First-principles data

tetragonal La2PdGa10 (I4/mmm) was studied in r2SCAN meta-GGA, where its ⟨q_Bader⟩(La) equals 1.47 e, its ⟨q_Bader⟩(Pd) equals -0.93 e and its ⟨q_Bader⟩(Ga) equals -0.20 e. Within r2SCAN meta-GGA, the (10-11) facet of hexagonal Lu5Si3C (P63/mcm) is found to have a γ_surf of 1.4 J m-2. Within GGA-PBEsol, the (110) facet of tetragonal Mg2AuSn (P4/mmm) (9.2 Å thick) is found to have a vacuum work function of 3.8 eV. Ba3BiSnO4 (P4/nmm) (no spin) was studied in r2SCAN meta-GGA, where its mass density equals 6.87 g/cm3, its E_coh equals 4.78 eV/atom and its DOS(EF) equals 0.147 per eV per atom. P-31m Ta2N(10-10) on P42/mnm SnO2(100), fit 2 was studied in r2SCAN+rVV10 (remark: this method failed a lab check: work of separation), where its work of separation (WoS) equals 3.72 J m-2. Within r2SCAN+U+rVV10, Cr2O2ClF (Pmm2) is found to have an average volume per atom of 13 Å3/atom. the junction between Al0.25Ga0.75As and GaAs0.625P0.375, coherently strained to (001)-oriented GaAs was studied in HSE06 + spin-orbit coupling, where its conduction band offset (GaAs0.625P0.375 relative to Al0.25Ga0.75As) equals 0.022 eV, its valence band offset (Al0.25Ga0.75As relative to GaAs0.625P0.375) equals -0.040 eV, its theoretical energy gap of Al0.25Ga0.75As equals 1.623 eV and its theoretical energy gap of GaAs0.625P0.375 equals 1.605 eV. tetragonal Hf2Co (I4/mcm) was studied in MACE-MPA-0 (machine-learned potential), where its lowest zone-center optical phonon frequency (negative if imaginary) equals 70.66 cm⁻¹. The (211) facet of ZnTe was studied in r2SCAN+rVV10, where its γ_surf equals 0.6 J m-2. In experiments on ZnTe (F-43m), the surface energy is 0.56 J/m² ((110) face, fracture energy, fracture experiments). tetragonal LaTaO4 (I41/a) was studied in r2SCAN meta-GGA, where its self-trapping energy of the electron polaron equals 0.72 eV, its energy of the self-trapped electron level below the conduction band edge equals 1.78 eV and its Ta-centered electron polaron level depth equals 1.78 eV. Within r2SCAN meta-GGA, cubic LiTaRe4 (F-43m) is found to have an average volume per atom of 16 Å3/atom. Within r2SCAN meta-GGA, hexagonal Ba2(HF)3(AsF6)(BF4)2F (P63/mmc) (remark: has imaginary modes; without LO-TO splitting) is found to have a maximum zone-center phonon frequency (no LO-TO splitting) of 2941 cm⁻¹. Within r2SCAN+U+rVV10, trigonal Mn2RhO6 (P-31m) is found to have a principal component of the electric field gradient at the manganese site of 1.67 ×10²¹ V/m², a quadrupole asymmetry parameter for manganese of 0.00, a magnitude of CQ(Mn) of 13.3 MHz, a position of the highest-frequency peak in the manganese NQR spectrum of 4.00 MHz, a principal component of the electric field gradient at the rhodium site of 14.7 ×10²¹ V/m² and a quadrupole asymmetry parameter for rhodium of 0.00. Within r2SCAN0, orthorhombic CaSiN2 (Pbca) is found to have a ΔEf of -1.5 eV/atom. monoclinic HfS3 (P21/m) (+1% strain applied along the [100] axis) was studied in PET-OMat-S+D3(BJ) (machine-learned potential), where its lowest zone-center optical phonon frequency (negative if imaginary) equals 64.28 cm⁻¹. cubic Sc2InS4 (Fd-3m) was studied in r2SCAN meta-GGA (remark: metallic, and in good metals electrons carry most of the heat), where its bulk-to-shear modulus ratio equals 2.82, its longitudinal speed of sound equals 4.95 km s⁻¹, its vt equals 2.43 km s⁻¹, its mean sound velocity vm equals 2.73 km s⁻¹, its Debye temp. equals 287 K and its minimum lattice contribution to the thermal conductivity equals 0.68 W/(m K). tetragonal IrIn2Ga (I41/amd) was studied in r2SCAN meta-GGA, where its average Bader volume of Ir equals 30.8 Å^3, its average Bader volume of In equals 32.9 Å^3 and its average Bader volume of Ga equals 23.5 Å^3. tetragonal Hf12TiAl3 (P4/mmm) was studied in r2SCAN meta-GGA, where its hyperbolic bandwidth equals 0.00 eV and its average interband contribution to Im(ε) in the 800–2500 nm range equals 53. orthorhombic LaMg4Pd (Pmma) was studied in r2SCAN meta-GGA, where its clean-limit London penetration depth (r2SCAN, with any spin-orbit correction) equals 73 nm, its coherence length ξ of the defect-free superconductor from r2SCAN, with any correction for spin-orbit interaction equals 577 nm, its r2SCAN λ⟨ω²⟩ with spin-orbit correction where applied equals 117 meV², its Allen-Dynes logarithmic average frequency ωln (r2SCAN, any SOC correction included) equals 11.4 meV and its clean-limit depairing current density equals 3 MA/cm². The (411) facet of cubic Fe7Co (Im-3m) was studied in r2SCAN meta-GGA, where its γ_surf equals 2.7 J m-2. Y4ZrTiZn6 (C2/m) was studied in r2SCAN meta-GGA, where its average volume per atom equals 21 Å3/atom. Within LDA+U, orthorhombic ZnV2O6 (Amm2) (remark: doubtful) is found to have a harmonic average of the effective mass of holes over crystal directions of 1.702 m0. Within r2SCAN+U, TlNiAtO6 (P312) is found to have a CIELAB lightness L* of 53, a color coordinate a* of 0.00, a CIE b* of -2 and a chroma C* of 2. monoclinic Cu2CdSiSeTe3 (Cm) (-1% strain applied along the [100] axis) was studied in HSE06 hybrid DFT, where its lowest zone-center optical phonon frequency (negative if imaginary) equals 45.91 cm⁻¹. trigonal RbMnAsCl6 (P312) was studied in r2SCAN+U+rVV10, where its Curie–Weiss temperature equals -2.0 K. Within r2SCAN meta-GGA, Sr2CuF6 (I4/mmm) is found to have an average volume per atom of 13 Å3/atom. Experimentally, Sr2CuF6 (Cmce) has a volume of 14.88 Å³/atom (diffraction). Within r2SCAN meta-GGA, W2CoP3 (C2/m) (remark: metallic, and in good metals electrons carry most of the heat) is found to have a bulk-to-shear modulus ratio of 1.85, a longitudinal speed of sound of 5.80 km s⁻¹, a vt of 3.25 km s⁻¹, a mean sound velocity vm of 3.62 km s⁻¹, a Debye temp. of 448 K and a minimum lattice contribution to the thermal conductivity of 1.2 W/(m K). tetragonal Sr2Ga7Ge (P-4m2) was studied in r2SCAN meta-GGA, where its ⟨q_Bader⟩(Sr) equals 1.39 e, its ⟨q_Bader⟩(Ga) equals -0.32 e and its ⟨q_Bader⟩(Ge) equals -0.57 e. tetragonal Zr2Ti5Co2Pd (P4/mbm) was studied in r2SCAN meta-GGA, where its unscreened plasma energy of the conduction electrons equals 2.71 eV, its smallest eigenvalue of the unscreened plasma frequency tensor equals 1.91 eV, its lowest bulk plasmon energy equals 15.02 eV, its absorptance averaged over the solar spectrum in the opaque limit equals 40 %, its daylight transmittance of a 10 nm film equals 20 % and its hyperbolic bandwidth equals 0.00 eV. orthorhombic Cu2MgSiSe2S2 (Fmm2) was studied in r2SCAN meta-GGA, where its largest phonon frequency in the Brillouin zone equals 494 cm⁻¹, its highest longitudinal-optic mode frequency at the Brillouin zone centre equals 494 cm⁻¹, its phonon band center equals 213 cm⁻¹, its Debye temperature from the mean phonon frequency equals 408 K, its width of the largest phonon bandgap equals 39 cm⁻¹ and its ZPVE equals 39.5 meV atom⁻¹. full-Heusler Ni2HfSn (Fm-3m) was studied in GGA-PBE, where its compressional wave velocity vp equals 4.43 km s⁻¹, its shear-wave speed equals 2.07 km s⁻¹ and its Debye temp. equals 274 K. Experiment gives it a Debye temperature of 280 K (Heusler). Within r2SCAN+D4, monoclinic HgC4H10S2 (C2/c) is found to have a bulk modulus B0 of 10 GPa.